Simulation summary

Compound & Symmetry & Case & lab value & Functional & Remark & Result \\
\hline
Au$_{2}$IrMg$_{8}$ & C2/m, monoclinic & - & - & DFT (r2SCAN) & - & per-atom electron population of the occupied Ir(5d) states 8.8; centre of gravity of the occupied Ir 5d states with respect to the Fermi energy -2.29 eV; per-atom electron population of the occupied Au(5d) states 9.8; centre of gravity of the occupied Au 5d states with respect to the Fermi energy -5.25 eV \\
CrCdF$_{6}$ & R$\bar{3}$, rhombohedral & - & - & r2SCAN+U and HSE06 & - & strongest IR peak position 572 cm⁻¹; maximum IR mode intensity 1642 km/mol; ΣI_IR 3041 km/mol; maximum polar LO phonon wavenumber 714 cm⁻¹ \\
D019 InTi$_{3}$ & P6$_{3}$/mmc, hexagonal & - & - & HSE03 & - & average DOS within approximately ±0.2 eV of the Fermi level 0.611 states/eV per atom \\
InCrVF6 & P312 & - & - & hybrid DFT (HSE06) & - & calculated smallest valence-to-conduction band separation at the same k-point 2.44 eV \\
Ca3CoScO6 & R-3c & - & - & r2SCAN+U & - & magnitude of the Co quadrupole coupling constant 7.82 MHz; max. NQR freq. (Co) 1.67 MHz; principal component of the electric field gradient at the scandium site -6.43 ×10²¹ V/m²; asymmetry parameter η of the Sc EFG tensor 0.00; magnitude of the Sc quadrupole coupling constant 34.2 MHz; max. NQR freq. (Sc) 7.33 MHz \\
P63/mcm Zr5Si3(10-11) on Pnma SnS(100) & - & - & - & r2SCAN+rVV10 & this method failed a lab check: work of separation & work of interfacial separation 2.11 J/m^2 \\
RhFe$_{3}$ & P4/mmm, tetragonal & - & - & DFT (r2SCAN) & - & incompressibility 201 GPa \\
calcium zirconium hexafluoride & C2/m, monoclinic & on the lattice of CaTiF6 & - & DFT (PBEsol) & - & frequency of the lowest Γ-point optical mode (negative values denote imaginary frequencies) -49.74 cm⁻¹; direction-averaged optical dielectric constant 2.084; long-wavelength index of refraction (isotropic average) 1.444 \\
ScRu2Ge & P4/mmm & 99Ru Mössbauer spectrum & - & DFT (r2SCAN) & - & δ$_{IS}$ (Ru, rel. to Ru metal) -0.48 mm/s; nuclear quadrupole coupling constant of ruthenium -0.32 mm/s; principal component of the electric field gradient at the ruthenium site -4.17 ×10²¹ V/m²; asymmetry parameter η of the Ru EFG tensor 0.93 \\
SbTe & P-3m1 & holes & - & HSE06 + spin-orbit coupling & - & absolute Seebeck coefficient S(T = 900 K) at doping level N = 1e+20 cm⁻³ 79 uV/K \\
ReMoTiS$_{6}$ & Cm, monoclinic & - & - & SCAN+rVV10 & - & average DOS within approximately ±0.2 eV of the Fermi level 0.170 states/eV per atom \\
TaPaBaS$_{6}$ & P$\bar{3}$1c, trigonal & - & - & r2SCAN+rVV10 & - & hull distance 52 meV per atom; energy of cohesion 5.65 eV/atom; theoretical density 4.89 g/cc; SOC-corrected formation energy -1.671 eV/atom \\
CdGdRbTe$_{3}$ & Cmcm, orthorhombic & - & - & r2SCAN+rVV10 & - & conduction-band effective mass 40.00 m_e \\
Al$_{2}$NP & R3m, rhombohedral & - & - & DFT (r2SCAN) & - & frequency of the lowest Γ-point optical mode (negative values denote imaginary frequencies) 160.0 cm⁻¹ \\
C$_{10}$H$_{16}$ClCuN$_{4}$S$_{2}$ & C2/c, monoclinic & - & - & r2SCAN+rVV10 & - & principal component of the electric field gradient at the copper site 8.93 ×10²¹ V/m²; asymmetry parameter η of the Cu EFG tensor 0.28; magnitude of the Cu quadrupole coupling constant 47.5 MHz; max. NQR freq. (Cu) 24.1 MHz; principal component of the electric field gradient at the sulfur site 21.9 ×10²¹ V/m²; asymmetry parameter η of the S EFG tensor 0.47 \\
Ga$_{2}$CuPtLa & P4/nmm, tetragonal & - & - & DFT (r2SCAN) & - & per-atom electron population of the occupied Cu(3d) states 9.6; centre of gravity of the occupied Cu 3d states with respect to the Fermi energy -3.39 eV; per-atom electron population of the occupied Ga(4s) states 1.2; centre of gravity of the occupied Ga 4s states with respect to the Fermi energy -6.55 eV; per-atom electron population of the occupied Ga(4p) states 2.3; centre of gravity of the occupied Ga 4p states with respect to the Fermi energy -2.88 eV \\
monoclinic dibarium magnesium disilicate & - & barium-on-magnesium antisite & - & r2SCAN with HSE06 band edges & - & ZPL position for electron capture by a center of charge +1 5.16 eV; reorganisation energy λ for electron capture by a centre of charge +1 1.37 eV; average phonon energy for electron capture in charge state +1 62 meV; HR factor S, lower limit (e⁻ capture, charge state +1) 22.0; configuration-coordinate crossing-point barrier for electron capture by the +1 charge state 2.62 eV; free-to-bound emission peak (radiative electron capture, initial q = +1) 3.79 eV \\
C14H17N5OS2Zn & P-1 & - & - & r2SCAN + spin-orbit coupling & - & spin splitting of the valence band 0.00 meV; valence-band spin-splitting strength α$_{v}$ 0.00 eV Å; spin splitting of the conduction band 0.00 meV; spin-splitting coefficient α$_{CB}$ 0.00 eV Å \\
Co$_{3}$NbV$_{2}$ & P4/mmm, tetragonal & - & - & HSEsol & doubtful: it relaxed to a cell whose proportions differ from the given one's by over 8% & volume per atom 12.7 Å³/atom \\
GaMnSm & P4/nmm, tetragonal & - & - & MVS & - & average DOS within approximately ±0.4 eV of the Fermi level 1.395 states/eV per atom; DOS spin polarization near E$_{F}$ 69.34 %; maximum atom-resolved spin moment 5.455 Bohr magnetons \\
RhIr5Al6 & Cmmm & - & - & DFT (r2SCAN) & - & average Rh Bader charge -1.72 e; average Ir Bader charge -2.38 e; average Al Bader charge 2.27 e \\
Ca5Ag4Zn & P4/mmm & - & - & DFT (r2SCAN) & - & reflection dip wavelength λ$_{dip}$ 700 nm; R$_{min}$ at the reflectivity dip 64 % \\
Al$_{4}$P$_{2}$AsSb & Pmm2, orthorhombic & at 0.5 GPa & - & DFT (r2SCAN) & - & frequency of the lowest Γ-point optical mode (negative values denote imaginary frequencies) 76.01 cm⁻¹; average lattice thermal conductivity at 300 K 39.75 W/(m·K); direction-averaged lattice contribution to the thermal conductivity at 300 K with every element isotopically pure 40.42 W/(m·K) \\
Al$_{2}$CaGe$_{2}$ & P$\bar{3}$m1, trigonal & - & - & DFT (r2SCAN) & - & resistivity–MFP product 225.7 10⁻¹⁶ Ω m²; (ρλ)_min (best transport axis) 178.2 10⁻¹⁶ Ω m²; resistivity–mean free path product along the least favorable axis 483.1 10⁻¹⁶ Ω m²; transport spin polarization (negative if minority spins dominate) 0.00 % \\
Sn$_{2}$Na$_{3}$ClF$_{6}$ & R$\bar{3}$c, rhombohedral & - & a = 5.741, c = 43.503 Å (296 K, X-ray diffraction) & DFT (PBE) & - & lattice parameter along the a axis 5.847 Å; lattice parameter c 44.775 Å \\
Sc4PtCu2Al & R-3m & - & - & DFT (r2SCAN) & - & bare conduction-electron plasma energy E$_{p}$ 3.87 eV; lowest of the three principal unscreened plasma energies 3.22 eV; lowest plasmon frequency 13.33 eV; −ε′/ε″ (633 nm) 0.16; solar-weighted absorptance of an optically thick sample 44 %; visible transmittance T$_{vis}$ at a film thickness of 10 nm 35 % \\
ZnHf$_{2}$C(001) & Cmcm, orthorhombic & 6.7 Å film & - & vdW-DF3-opt1 & - & average DOS within approximately ±0.2 eV of the Fermi level 0.483 states/eV per atom \\
AuCs$_{5}$As$_{2}$ & R$\bar{3}$m, rhombohedral & - & - & MACE-MPA-0 (machine-learned potential) & - & C$_{44}$ 3.00 GPa; VRH Poisson's ratio 0.334; v$_{L}$ (polycrystal) 2.190 km s⁻¹; v$_{t}$ (polycrystal) 1.094 km s⁻¹; Debye temperature from elastic constants 105.9 K \\
RuCo$_{6}$Mn$_{5}$ & Cmmm, orthorhombic & - & - & DFT (r2SCAN) & - & plasma frequency ω$_{p}$ 3.28 eV; √⟨v_F²⟩ 2.63 ×10⁵ m/s; ρ$_{0λ}$ product 13.6 ×10⁻¹⁶ Ω m²; lowest plasma frequency ω$_{p}$ 3.17 eV; largest principal plasma frequency 3.44 eV; ρλ product along the best axis 12.2 ×10⁻¹⁶ Ω m² \\
GaIn$_{7}$O$_{12}$ & C2/c, monoclinic & hydrogen at an interstitial site, in the growth that favours it most & - & r2SCAN with HSE06 band edges & - & formation energy for E$_{F}$ in the middle of the band gap -0.54 eV \\
defect chalcopyrite ZnGa2Se4 & I-4 & interstitial Se & - & hybrid DFT (HSE06) & - & (0/+2) thermodynamic transition level above the valence band edge 0.70 eV; (0/+2) thermodynamic transition level below the conduction band edge 1.82 eV \\
Zn$_{2}$BaSi$_{2}$O$_{7}$ & Cmcm, orthorhombic & at 600 K & - & DFT (r2SCAN) & - & cutoff frequency for 50% of the phonon heat transport in 100 nm grains 54 cm⁻¹; cutoff frequency for 90% of the phonon heat transport in 100 nm grains 176 cm⁻¹ \\